Y3Ni2 (space group Cmmm) by r2SCAN meta-GGA => shear elastic modulus 21 GPa, elastic modulus 57 GPa
monoclinic rhenium dioxide (space group P2_1/c) by DFT (PBE) => shear elastic modulus 118 GPa, elastic modulus 311 GPa
Cs4Au2(CN)Cl (space group R3m) by r²SCAN+rVV10 => shear elastic modulus 8 GPa, elastic modulus 20 GPa
SrLa2Hg6 (space group P6/mmm) by r2SCAN meta-GGA => shear elastic modulus 22 GPa, elastic modulus 57 GPa
Lu3MgC (space group Pm-3m) by r2SCAN meta-GGA => shear elastic modulus 58 GPa, elastic modulus 140 GPa
WRuB2 (space group Imm2) by r2SCAN meta-GGA => shear elastic modulus 175 GPa, elastic modulus 444 GPa
ZrPtGe (space group Pnma) by r2SCAN meta-GGA => shear elastic modulus 88 GPa, elastic modulus 228 GPa
calcite-type aluminum orthoborate (space group R-3c) by DFT (PBE) => shear elastic modulus 134 GPa, elastic modulus 330 GPa
LiYSe2 (space group P3m1) by r²SCAN+rVV10 => shear elastic modulus 12.9 GPa, elastic modulus 35.1 GPa
Ba2Pd12In5 (space group R-3m) by r2SCAN meta-GGA => shear elastic modulus 23 GPa, elastic modulus 64 GPa
LiAc2FeO6 (space group Fm-3m) by r²SCAN+U => shear elastic modulus 90.9 GPa, elastic modulus 227 GPa
U3O8 (triuranium octoxide) (space group C2/m) by r²SCAN+U => shear elastic modulus 35 GPa, elastic modulus 94 GPa [observed: U3O8 (Amm2): Young's modulus = 172.2 GPa (293 K)]
CdSi4P4Te (space group P2_1/m) by r²SCAN+rVV10 => shear elastic modulus 17 GPa, elastic modulus 43 GPa
Rb2SmSc2SbO8 (space group P-1) by r²SCAN+rVV10 => shear elastic modulus 31.7 GPa, elastic modulus 82.1 GPa
M'-yttrium tantalate, nonmagnetic calculation by r2SCAN meta-GGA => shear elastic modulus 76 GPa, elastic modulus 197 GPa [observed: YTaO4 (P2/c): Young's modulus = 182 GPa (film, nanoindentation)]
YbCuAs (space group P6_3/mmc) by r2SCAN meta-GGA => shear elastic modulus 46 GPa, elastic modulus 116 GPa
Na2Cr2O7 (sodium dichromate) (space group C2/m) by r2SCAN meta-GGA => shear elastic modulus 16.8 GPa, elastic modulus 43 GPa
Mg3SbN (space group Pm-3m) by r2SCAN meta-GGA => shear elastic modulus 68.5 GPa, elastic modulus 162 GPa
CsLuTa2O7 (space group R3) by r2SCAN meta-GGA => shear elastic modulus 23 GPa, elastic modulus 53 GPa
zinc-blende CdTe (space group F-43m) by r2SCAN meta-GGA => shear elastic modulus 14 GPa, elastic modulus 38 GPa [observed: shear modulus = 14.2 GPa, Young's modulus = 36.52 GPa (cubic)]
Ni3AlH (space group Pm-3m) by r2SCAN meta-GGA => shear elastic modulus 105 GPa, elastic modulus 269 GPa
K4Li3As7Te7O42 (space group P3) by r²SCAN+rVV10 => shear elastic modulus 30.9 GPa, elastic modulus 78.2 GPa
Hg2UO4 (space group P2/m) by r²SCAN+rVV10 => shear elastic modulus 23 GPa, elastic modulus 59 GPa
ZrRhSb (space group F-43m) by r2SCAN meta-GGA => shear elastic modulus 69 GPa, elastic modulus 180 GPa